DFT results

TaTi2O6 [P42/mnm] | PBEsol+DMFT | electronic heat capacity coefficient γ 24.084 mJ/(mol K²)
Ge<sub>2</sub>MoSi<sub>2</sub>W [C2/m], under an applied pressure of 2.5 GPa | PBEsol+DMFT | electronic heat capacity coefficient γ 1.308 mJ/(mol K²)
Sc2TiZnN [P4/mmm] | PBEsol+DMFT | electronic heat capacity coefficient γ 6.350 mJ/(mol K²)
AlN<sub>3</sub>Nb<sub>4</sub> [P6<sub>3</sub>/mmc] | PBEsol+DMFT | electronic heat capacity coefficient γ 7.576 mJ/(mol K²)
MoRu<sub>6</sub>, (001) thin film, parent-cubic {210} orientation, thickness of about 12 Å, with replacement of the outermost ruthenium by cobalt | PBEsol+DMFT | electronic heat capacity coefficient γ 37.240 mJ/(mol K²)
Co2PtNi [I4/mmm], -2% biaxial strain in the (100) plane | PBEsol+DMFT | electronic heat capacity coefficient γ 72.48 mJ/(mol K²)
NbB<sub>2</sub> (niobium diboride) [P6<sub>3</sub>/mmc], lattice parameters set to WB<sub>2</sub> values | PBEsol+DMFT | electronic heat capacity coefficient γ 0.831 mJ/(mol K²); vs lab value: NbB2 (P6/mmm): Sommerfeld coefficient = 2.22 mJ/(mol K²) (roughly, below 10 K, by relaxation calorimetry, on a polycrystal)
In<sub>2</sub>Ir<sub>2</sub>MgNiZr<sub>3</sub> [Amm2] | PBEsol+DMFT | electronic heat capacity coefficient γ 18.135 mJ/(mol K²)